At the r2SCAN level, tetragonal Ni3Pd5 (No. 123) shows a magnetic moment per atom of 0.55 Bohr magnetons per atom.

According to band alignment in G0W0 (on r2SCAN's bands), a (100)-oriented surface of tetragonal NaPrTe2 (No. 140) (remark: the crystal distorts in a learned potential; 4f levels left out) has a surface IP (G0W0) of 6.01 eV and an EA (G0W0, most stable surface) of 5.37 eV.

At the r2SCAN+U level, tetragonal Lu2NiO5 (No. 135) shows a magnetic moment per atom of 0.00 Bohr magnetons per atom.

At the HSE06 level, orthorhombic BaSrMgS2I2 (No. 65) shows a total-energy difference E − E(ordered I4mm) of 0.023 meV per atom.

At the r2SCAN+rVV10 with HSE06 band edges level, F-43m SiC(110) on Im-3 CoSb3(110) shows a valence band offset ΔEv (positive if lower in CoSb3) of -1.78 eV and a conduction band offset ΔEc (positive if lower in CoSb3) of -0.352 eV.

According to MEAM (force field), hcp Co (P63/mmc) has a mean atomic volume of 11.1 A^3/atom. Experimentally, Co (P63/mmc) has a volume of 11.08 Å³/atom (diffraction).

According to r2SCAN shifted to the HSE06 gap, Ca4Si2O7F2 (P21/c) has a RI (long-wavelength limit) of 1.61, a clamped-ion dielectric permittivity ε(∞) of 2.59, an optical constant n at 589 nm of 1.62, an optical birefringence (λ → ∞) of 0.009, a birefringence at 589 nm of 0.010 and a Vd of 67. As measured, Ca4Si2O7F2 (P21/c) has a refractive index of 1.595 (cuspidine, at 589 nm, single listed index).

According to r2SCAN+rVV10, orthorhombic Ba2In3Bi4 (No. 64) has a plasma frequency of 2.94 eV, a Fermi-surface rms average of vF of 4.96 ×10⁵ m/s, a ρ0λ product of 31.5 ×10⁻¹⁶ Ω m², a ħω_p,min of 1.67 eV, a maximum plasma frequency of 3.88 eV and a resistivity–mean free path product along the best axis of 21.0 ×10⁻¹⁶ Ω m².

According to r2SCAN+rVV10 shifted to the HSE06 gap, Tl2Bi2SnO6 (P-3) has a RI (long-wavelength limit) of 2.27, a clamped-ion dielectric permittivity ε(∞) of 5.17, an optical constant n at 589 nm of 2.39, an optical birefringence (λ → ∞) of 0.005, a birefringence at 589 nm of 0.001 and a direct absorption onset at α = 1 μm⁻¹ of 3.16 eV.

According to r2SCAN+D4, trigonal V7Se8 (No. 164) has a spin-spiral energy gain over the lowest collinear state of 0.0 meV per magnetic atom, a spin-spiral rotation angle per unit length of 0 ° per nm, an angle away from parallel or antiparallel alignment for the spiral's nearest rotating spins of 0.00 deg and a fraction of the spin-twist energy cost canceled by competing exchange interactions of 100 %.

According to optB88-vdW, cubic Laves phase NbCo2 has a DOS near EF (about ±0.4 eV) of 1.547 states/eV per atom.

At the PBEsol level, cubic TiPdSi (No. 216) shows a B0 of 160 GPa.

According to LDA, orthorhombic InGa3NP2As (No. 25) ((001) plane strained biaxially by -1.5%) has a strain energy per atom of 3.800 meV per atom and a mean in-plane normal stress in the tension-positive convention of -2.178 GPa.

At the r2SCAN level, monoclinic AuZn5Ga2 (No. 8) shows a principal EFG component Vzz at the Ga site of 8.03 ×10²¹ V/m², a Ga-site field-gradient asymmetry parameter of 0.48, a Ga NQCC (absolute value) of 33.2 MHz and a highest NQR transition frequency for Ga of 17.2 MHz.

At the r2SCAN level, tetragonal LaMg2Ge (No. 123) shows a principal EFG component Vzz at the La site of 9.86 ×10²¹ V/m², a La-site field-gradient asymmetry parameter of 0.00, a La NQCC (absolute value) of 49.1 MHz, a highest NQR transition frequency for La of 10.5 MHz, a principal EFG component Vzz at the Mg site of -1.05 ×10²¹ V/m² and a Mg-site field-gradient asymmetry parameter of 0.27.

According to r2SCAN, orthorhombic Gd2MnN3 (No. 71) has a magnetic moment per atom of 0.00 Bohr magnetons per atom.

According to r2SCAN, RhZnGe (I4/mmm) has an unscreened plasma energy of the conduction electrons of 3.44 eV, a smallest principal value of unscreened ħω_p of 2.06 eV, a lowest-energy plasmon of 18.51 eV, a percentage of solar radiation absorbed by an opaque slab of 48 %, a visible transmittance T_vis at a film thickness of 10 nm of 20 % and an energy width ΔE of the hyperbolic window of 0.00 eV.

At the r2SCAN with HSE06 band edges level, the As vacancy (V_As) in CdSb-type ZnAs shows a PL band width W(300 K) for electron capture by the -2 state of 0.22 eV.

At the WC level, L12 TiAl3 (No. 221) shows a DOS near EF (about ±0.4 eV) of 0.557 states/eV per atom.

At the r2SCAN level, the (001) surface of CaPd5P2 (Immm) (ending in CaPd over 2 Pd and, on the other side, ending in 2 Pd over 2 P) shows a γ_avg of 1.18 J/m2 and a mean tensile surface stress averaged over in-plane directions of 0.8 N/m.

According to r2SCAN, AuAlS2 (P2/c) has a hole effective mass at 5° from the c* axis of 0.19 m₀, a hole band mass in a direction inclined at 5° to [100] of 0.70 m₀ and a hole eff. mass (b direction) of 1.0 m₀.

At the r2SCAN+U+rVV10 level, monoclinic SnVBr4 (No. 10) shows a magnetic moment per atom of 0.50 Bohr magnetons per atom.

According to r2SCAN+rVV10 and r2SCAN, orthorhombic Ag3NbSe2S2 (No. 35) has a maximum e33 over all directions of 0.06 C/m², a maximum longitudinal piezoelectric coefficient d33* of 4.5 pC/N, a maximum shear piezoelectric coefficient d of 8.5 pC/N, a hydrostatic piezoelectric strain coefficient (magnitude) of 0.1 pC/N, a maximum longitudinal g coefficient of 90.4 mV m/N and a max. coupling kt² of 0.2 %.

According to r2SCAN, V2AlC on top of O-terminated diamond(001) has an areal energy density of the interface of -4.79 J/m2.

According to r2SCAN, 193Ir Mössbauer spectroscopy of orthorhombic V6Mn5Ir (No. 71) has an Ir isomer shift relative to Ir metal of 2.29 mm/s.

According to r2SCAN+rVV10, monoclinic CsAuPSeS2 (No. 12) (600 K) has a cubic anharmonic force as a percentage of the harmonic force at classical thermal displacements of 27, a 4ph percentage of the scattering rate of heat-carrying modes of 17 and a percentage of lattice thermal conductivity from wave-like tunnelling of 21.

According to r2SCAN shifted to the HSE06 gap, trigonal Ac2O3 (No. 164) has a no(589 nm) of 2.04 and a refractive index for 589 nm light polarised parallel to the c-axis of 2.05.

At the BLYP level, rock-salt NaBr shows a TO phonon wavenumber at the Brillouin zone centre of 106 1/cm. As measured, it has a zone-centre TO phonon of 132.7 cm⁻¹.

According to r2SCAN, orthorhombic BaAgIn2Ge (No. 44) has a ⟨q_Bader⟩(Ba) of 1.25 e, a ⟨q_Bader⟩(Ag) of -0.37 e, a ⟨q_Bader⟩(In) of -0.05 e and a ⟨q_Bader⟩(Ge) of -0.77 e.

At the r2SCAN+U+rVV10 level, monoclinic SrPb2MnCl8 (No. 10) shows a mean atomic volume of 29.0 A^3/atom.

According to r2SCAN, tetragonal Cu2TaPdTe4 (No. 111) has a mass density of 7.08 g/cm³, an E_compound − E_competing phases of 54 meV per atom, a crystal binding energy relative to isolated atoms of 3.92 eV/atom and a N(EF) of 0.92 per eV per atom.

At the r2SCAN+U level, trigonal Np2AmO6 (No. 164) shows a real permittivity ε′ at 633 nm of 4.7 and an imaginary part of the dielectric function at 633 nm of 2.9.